C1 Se2 Te3 Y6 (C2/m) by r²SCAN+rVV10 => elastic constant C11 137 GPa, elastic constant C12 38.9 GPa, elastic constant C13 53.9 GPa, elastic constant C22 136 GPa, elastic constant C23 52.6 GPa, elastic constant C33 128 GPa
Cu2 Hg1 Se4 Si1 (Pmn21) by r2SCAN meta-GGA => calculated direct band gap 0.30 eV, calculated band gap including spin-orbit coupling 0.28 eV
Fe4Ni (R-3m) by r2SCAN meta-GGA => calculated energy gap 0.00 eV
In4 Sb1 Se3 (I4/mmm) by r²SCAN+rVV10 => V/N 25.4 A^3/atom
Zn2SnSe4 (zinc tin selenide) (I-4), T = 300 K by r²SCAN+rVV10 => lattice thermal conductivity 6.2 W/m·K, monoisotopic lattice thermal conductivity 6.4 W/m·K, κ_L at 100 nm grain size 3.5 W/m·K, lattice contribution to the thermal diffusivity 4.0 mm²/s, isochoric heat capacity per unit volume 1.57 MJ/(m³ K), C_v-weighted anharmonic phonon linewidth as % of frequency 0.92
BaMnGe (barium manganese germanide) (P4/nmm), -3% biaxial (100) strain at constant perpendicular cell length by r2SCAN meta-GGA (remark: doubtful: this method may have relaxed the cell to another structure than the given one) => softest optical mode frequency at q = 0 (negative if unstable) 63.07 1/cm
B6 Ba3 Ge2 O16 (P-1), CB electrons by HSE06 + spin-orbit coupling => Seebeck coefficient at 900 K and a carrier concentration of 1e+18 cm⁻³ -576 uV/K, Seebeck coefficient at 900 K and a carrier concentration of 1e+19 cm⁻³ -378 uV/K, Seebeck coefficient at 900 K and a carrier concentration of 1e+20 cm⁻³ -190 uV/K, Seebeck coefficient at 900 K and a carrier concentration of 1e+21 cm⁻³ -48 uV/K
Ge1 S2 Sc3 (Immm) by HSE06 hybrid DFT => average DOS within approximately ±0.4 eV of the Fermi level 0.252 states/eV per atom
cadmium gallium telluride (P-42m) by r2SCAN meta-GGA (remark: doubtful) => one-third of the trace of the high-frequency dielectric tensor 8.672, zero-frequency electronic refractive index (directional average) 2.945 [experimental value: CdGa2Te4 (I-4): refractive index 3 (spectroscopic ellipsometry)]
Na2 S5 Si2 (Cmcm), T = 300 K by r2SCAN meta-GGA => cubic anharmonic force as a percentage of the harmonic force at classical thermal displacements 18, % of heat-carrying phonon scattering from 4ph processes 22, wave-like tunneling share of κ_L in percent 42
As1 Rh1 Sb1 (P21/c) by r2SCAN meta-GGA => effective mass of electrons 0.36 m_0
Mn2RhS6 (manganese rhodium sulfide) (C2/m) by HSE06 hybrid DFT => calculated single-spin-channel band gap 1.80 eV
Co1 F1 Li1 O4 P1 (P-1) by r²SCAN+U => magnetic moment 0.00 μB/atom
Co2 F8 Ge1 (P-1) by r²SCAN+U => hole effective mass along a direction 9° from [111] 38 m_0
CaLaPdAg intermetallic (F-43m) by r2SCAN meta-GGA => lightness (L*) 77, CIELAB a* -10, yellowness (b*) 14, CIE 1976 a,b chroma 17
Ca1 N1 Ni1 Si1 (P4/nmm) by r2SCAN meta-GGA => B_0 127 GPa